Calculated properties

We ran r2SCAN on the (1 1 0) surface of L-Mg2NF (film thickness 7.4 Å) and found that its surface ionization energy is 4.3 eV.
We ran r2SCAN+rVV10 on W6AgTe6 [C2/m, no. 12] and found that its states at Fermi level with spin-orbit coupling is 0.30 per eV per atom.
We ran r2SCAN on Al7Au4Ca3 [C2/m, no. 12] and found that its mean Bader charge (Ca) is 1.38 e, its mean Bader charge (Au) is -2.83 e and its mean Bader charge (Al) is 1.02 e.
When Al5Ag9Si [R3, no. 146] is calculated with BLYP (remark: doubtful: it includes the strain energy of another functional's geometry), the formation energy is 0.0 eV per atom.
When BaKSbS4 [P21/m, no. 11] is calculated with r2SCAN+rVV10 shifted to the HSE06 gap, the refractive index at 589 nm (at 40° from c) is 2.17, the refractive index at 589 nm (at 23° from a) is 2.22 and the refractive index at 589 nm (along b) is 2.22.
We ran r2SCAN on Bi16O25 [I-42m, no. 121] and found that its magnetisation is 0.034 T.
When AlCu3Ti2 [Cmmm, no. 65] is calculated with HSE06 (remark: doubtful), the formation energy is -0.1 eV per atom.
We ran HSE06 on CsNa2BO3 [Pmmn] and found that its computed band gap is 5.2 eV.
We ran r2SCAN+U+rVV10 on divanadium pentoxide [C2/m, no. 12] and found that its volume is 12 Å³ per atom. As measured, V2O5 (Pmmn) has a volume of 12.65 Å³/atom (diffraction).
When InScMnSe3 [Cmcm, no. 63] is calculated with r2SCAN+rVV10, the mean Bader charge (Mn) is 1.00 e, the mean Bader charge (Sc) is 1.78 e, the mean Bader charge (In) is 0.67 e and the mean Bader charge (Se) is -1.15 e.
When Sr3Ba3As4P2 [P-62m, no. 189] is calculated with r2SCAN+rVV10, the vibrational free energy (50 K) is 23 meV/atom, the vibrational free energy (100 K) is 17 meV/atom, the vibrational free energy (200 K) is -7 meV/atom, the vibrational free energy (298 K) is -44 meV/atom, the vibrational free energy (600 K) is -199 meV/atom and the vibrational free energy (1000 K) is -464 meV/atom.
We ran r2SCAN on arsenopyrite iron arsenide sulfide and found that its energy above hull is 5 meV/atom, its cohesive energy is 3.86 eV/atom and its density is 6.34 g/cm³. Experimentally, it has a density of 6.163 g/cm³ (arsenopyrite, 298 K).
We ran PET-OMat-S (machine-learned potential) on ScBN2 [P3m1, no. 156] (remark: without LO-TO splitting) and found that its highest zone-center phonon frequency is 1066 cm⁻¹.
When SrMnSe2O8 [R-3, no. 148] is calculated with r2SCAN + SOC, the magnetic anisotropy constant is -0.093 MJ/m³, the magnetic anisotropy energy is -0.092 meV per magnetic atom and the spin magnetisation is 0.37 T.
We ran r2SCAN+rVV10 with HSE06 band edges on Fm-3m ScN(100) on P-4m2 AlInP2(112) [zincblende (110)] and found that its valence offset (film less substrate) is -0.16 eV and its conduction offset (film less substrate) is -1.43 eV.
When a film of spinel MgSc2S4 (110) on cuprite Cu2O (110) is calculated with r2SCAN+rVV10, the work of separation is 1.29 J/m², the shortest distance across is 1.99 Å and the interface dipole is -0.111 eV.